{"compound": "Mg₂Eu", "space_group": "P6/mmm", "method": "MACE-MPA-0 (machine-learned potential)", "remark": "doubtful: it relaxed to a cell whose proportions differ from the given one's by over 8%", "cell volume per atom [Å3/atom]": 30, "measured": "Mg2Eu (P63/mmc): volume 30.40 Å³/atom (diffraction)"}
{"compound": "C₆H₁₄Cl₆N₂Pt", "space_group": "R-3m", "method": "r²SCAN+rVV10", "cell volume per atom [Å3/atom]": 11}
{"compound": "Fe₂YGeSi", "space_group": "I4mm", "system": "+0.75% isotropic strain within the (001) plane", "method": "mBEEF", "remark": "doubtful: it relaxed to a cell whose proportions differ from the given one's by over 8%", "cell volume per atom [Å3/atom]": 16}
{"compound": "ZnAu₂La₃", "space_group": "Cmmm", "method": "r2SCAN meta-GGA", "cell volume per atom [Å3/atom]": 27}
{"compound": "Zn₅Ti₃", "space_group": "Cmmm", "method": "r2SCAN meta-GGA", "cell volume per atom [Å3/atom]": 15}
{"compound": "CsGeO₆I", "space_group": "P312", "method": "SevenNet-0 (machine-learned potential)", "cell volume per atom [Å3/atom]": 17}
{"compound": "LiGdC₂O₆", "space_group": "C2/c", "method": "r2SCAN meta-GGA", "cell volume per atom [Å3/atom]": 10}
{"compound": "Ru₂VMg", "space_group": "P4/mmm", "method": "DFT (PBEsol)", "cell volume per atom [Å3/atom]": 14}
{"compound": "Ni₆ZrSi₄", "space_group": "P-6m2", "method": "DFT (PBEsol)", "cell volume per atom [Å3/atom]": 12}
{"compound": "PbLi₂Cs₂Br₆", "space_group": "C2/m", "method": "r²SCAN+rVV10", "cell volume per atom [Å3/atom]": 36}
{"compound": "Hf₃MgN", "space_group": "Pm-3m", "method": "N12", "cell volume per atom [Å3/atom]": 17}
{"compound": "Al₁₇AuCo₂₁Te₂", "space_group": "I4mm", "method": "r2SCAN meta-GGA", "cell volume per atom [Å3/atom]": 12}